compound  space group  measured  theory  volume [Å³ per atom]
Li4Zn4AsP3  Cm  -  vdW-DF2  17.5
Cu3 Se2 Ta1 Te2  #35  -  r²SCAN+rVV10  23.9
Ba1 La1 Mn1 O6 Sn1  #8  -  r²SCAN+U  13.3
Nb1 Ni1 Ru2  #123  -  MACE-MPA-0 (machine-learned potential)  14.1
Mo5 Nb1 W2  #12  -  r²SCAN+SOC  16.0
Pb1 S2  #3  -  optB86b-vdW  25.4
Ga5 In2 P7  #160  -  PBEsol  21.6
Al2 As6 B1 Ga1 In2  #8  -  r²SCAN  22.8
Np1 Pa1 Se4 Tl2  #10  -  r²SCAN+rVV10  29.4
RuRhCoAl  P3m1  -  PET-OMat-S (machine-learned potential)  13.4
Mg3 N4 Si1 Sr1  #88  volume 12.40 Å³/atom (293 K, diffraction)  PBE  12.8
Cl1 Sb1 Te1  #186  -  rev-vdW-DF2  31.2
B1 In4 P4 Sb1  #44  -  r²SCAN  24.1
Ba5 Mg1 Sr2 Zn2  #127  -  r²SCAN  47.4
Po2 Se1 Sr3  #164  -  r²SCAN+rVV10  36.2
Sn1 Te1 Y2  #166  -  r²SCAN+rVV10  29.8